First-principles data

compound  space group  case  measured  method  remark  result
AgInGeSe4  I-4, no. 82  -  -  HSE06  -  theoretical direct band gap 1.88 eV
AgAu2Sc3O6  Cmcm, no. 63  -  -  HSE06  -  theoretical band-gap energy 3.1 eV
PbSnS2  P21/c, no. 14  free-standing 2D crystal, number of layers: 2  -  HISS  -  surface ionization energy 4.8 eV
AgRhF4  Cmmm, no. 65  -  -  r²SCAN  -  average electron effective mass 5.70 mₑ
YAgSe2  Cm, no. 8  -  -  r²SCAN  -  average net Bader charge per Ag atom 0.35 e; average net Bader charge per Y atom 1.98 e; average net Bader charge per Se atom -1.16 e
Ba5AgGa2  I4/mcm, no. 140  -  -  r²SCAN  -  principal EFG component Vzz at the Ag site -7.96 ×10²¹ V/m²; asymmetry parameter of the electric field gradient at Ag 0.00; principal EFG component Vzz at the Ga site 5.79 ×10²¹ V/m²; asymmetry parameter of the electric field gradient at Ga 0.88; magnitude of the Ga quadrupole coupling constant 24.0 MHz; Ga NQR frequency ν_NQR (highest line) 13.4 MHz
V5Ga2Ge  I4/mcm, no. 140  -  -  r²SCAN  -  magnetization M 0.0 μB per atom
L12 Ni3Fe  Pm-3m, no. 221  -  volume = 11.14 Å³/atom (diffraction)  HSE06  -  volume per atom 11 Å3/atom
CsPdH  Cmcm, no. 63  -  -  r2SCAN+rVV10  -  Pugh's ductility index (B/G) 3.17; longitudinal speed of sound 2.37 km s⁻¹; transverse wave speed cT 1.12 km s⁻¹; vm 1.26 km s⁻¹; characteristic Debye temperature Θ 127 K; minimum phonon thermal conductivity 0.30 W/m·K
InPuCl5  C2/c, no. 15  -  -  r2SCAN+rVV10  -  on-site magnetic moment m_Pu 3.89 μB
MgZrNi2Bi2  I-42d, no. 122  (101)-oriented surface, top layer half a layer of Ni, then MgBi  -  r²SCAN  -  surface energy per unit area 1.3 J m-2
ErUC2  R-3m  -  -  r²SCAN  -  volume per atom 16 Å3/atom
VS  Cmcm  -  -  r²SCAN  -  magnitude of the S quadrupole coupling constant 1.19 MHz; S NQR frequency ν_NQR (highest line) 0.643 MHz
Ti5TaRh4  P4/mmm  -  -  r²SCAN  -  reflectivity (450 nm) 47 %; reflectivity (550 nm) 46 %; reflectivity (633 nm) 48 %; reflectivity (650 nm) 49 %
SrPdNiSi5  Imm2, no. 44  -  -  AM05  -  theoretical band-gap energy 0.0 eV
RbMnF4·H2O  C2/c  -  -  r2SCAN+U  -  effective electron mass in the b direction 8.8 mₑ; electron effective mass at 15° from [101] 15 mₑ; conduction-band effective mass along the [10−1] axis 36 mₑ
calcium ferrate(IV)  Imma, no. 74  -  -  r2SCAN+U  -  Ca 3d contribution to N(EF) in states per eV per Ca atom 0.004; Fe 3d contribution to N(EF) in states per eV per Fe atom 0.12; O 2p contribution to N(EF) in states per eV per O atom 0.13
HfZnAl4  Cmmm, no. 65  -  -  r²SCAN  -  Hf 5d contribution to N(EF) in states per eV per Hf atom 0.63; Zn 3d contribution to N(EF) in states per eV per Zn atom 0.011; Al 3p contribution to N(EF) in states per eV per Al atom 0.21
Nd3CuGeS7  P63, no. 173  -  -  r2SCAN shifted to the HSE06 gap  -  RI (long-wavelength limit) 2.59; high-frequency dielectric constant ε∞ 6.69; RI at 589 nm 2.75; long-wavelength refractive-index anisotropy 0.079; 589 nm birefringence 0.109; Abbe number Vd 12
CuGa3P2Te2  P-4m2, no. 115  keeping the CuGa3P2Se2 lattice  -  MACE-MPA-0 (machine-learned potential)  -  lowest q = 0 optical phonon frequency ν_opt (minus sign if imaginary) 38.38 cm^-1
TaVPd2Al2  P-4m2, no. 115  -  -  r²SCAN  -  volume per atom 17 Å3/atom
Ba3NbSn2O9  P-3m1, no. 164  -  -  HSE06  -  near-Fermi-level density of states (DOS, window half-width ≈ 0.4 eV) 0.126 states/eV per atom
CsMoO2(PO4)  Fddd  -  -  r²SCAN  -  principal EFG component Vzz at the Cs site -9.61 ×10²¹ V/m²; asymmetry parameter of the electric field gradient at Cs 0.35; magnitude of the Cs quadrupole coupling constant 0.797 MHz; Cs NQR frequency ν_NQR (highest line) 0.169 MHz; principal EFG component Vzz at the Mo site 7.84 ×10²¹ V/m²; asymmetry parameter of the electric field gradient at Mo 0.69
Ti3PdN  Pm-3m, no. 221  -  -  G0W0@r2SCAN  -  inelastic lifetime τ of 2 eV electrons in the G0W0 approximation 3.5 fs; G0W0 electron inelastic scattering length at 2 eV 0.7 nm; G0W0 electron inelastic scattering length at 5 eV 0.4 nm; τh at 2 eV (G₀W₀) 3.3 fs; hot-hole inelastic mean free path λh at 2 eV from one-shot GW 1.5 nm
LaPt4Zn6  P-6m2, no. 187  -  -  r²SCAN  -  shear modulus G 31.8 GPa; Young modulus 88.4 GPa; Poisson ratio (ν) 0.39; density 11.7 g/cm^3; incompressibility K 134 GPa; A^U 0.07
GaHPo  Cm, no. 8  -  -  r2SCAN+rVV10  -  theoretical direct band gap with SOC 0.74 eV
CuCo2Cr6Se12  C2/m, no. 12  -  -  r²SCAN  -  mean Bader basin volume V_Bader of Cu 11.9 Å^3; mean Bader basin volume V_Bader of Co 11.4 Å^3; mean Bader basin volume V_Bader of Cr 10.5 Å^3; mean Bader basin volume V_Bader of Se 25.3 Å^3
Bi3AsTe6  R3m, no. 160  electrons as charge carriers  -  r2SCAN + spin-orbit coupling  The undoped crystal's own electrons and holes change the coefficient by 10 μV/K or more up to 10¹⁹ per cm³ at 300 K, up to 10¹⁹ at 600 K and up to 10²⁰ at 900 K, and the second set's often at heavier doping and lower temperature too. Those values, of which some even have their sign reversed, hang on the gap, and on giving electrons and holes the same relaxation time. r2SCAN usually makes a gap too narrow. HSE06 gives these bands a gap of 0.07 eV  thermoelectric power (TEP) at 900 K with doping of 1e+20 per cubic centimetre -106 uV/K
Pb2(BO3)Br  P321, no. 150  electrons as charge carriers  -  HSE06 + spin-orbit coupling  -  thermoelectric power (TEP) at 900 K with doping of 1e+18 per cubic centimetre -739 uV/K; thermoelectric power (TEP) at 900 K with doping of 1e+19 per cubic centimetre -540 uV/K; thermoelectric power (TEP) at 900 K with doping of 1e+20 per cubic centimetre -343 uV/K; thermoelectric power (TEP) at 900 K with doping of 1e+21 per cubic centimetre -153 uV/K
Y2BC2  I4/mmm  -  -  r2SCAN+rVV10  -  density 4.92 g/cm^3; decomposition energy (negative if stable) -1 meV per atom; cohesive energy (E_coh) 6.70 eV/atom; DOS(EF) 0.46 per eV per atom
Ba8IrPt2Ag  P2/m  -  -  r²SCAN  -  density of states at the Fermi energy including spin-orbit interaction 0.34 per eV per atom
bismuth telluroiodide  P3m1, no. 156  -  -  HSE06 + spin-orbit coupling  -  intrinsic thermopower at 300 K with a scattering rate proportional to the density of states -370 uV/K; intrinsic thermopower at 600 K with a scattering rate proportional to the density of states -255 uV/K; intrinsic thermopower at 900 K with a scattering rate proportional to the density of states -204 uV/K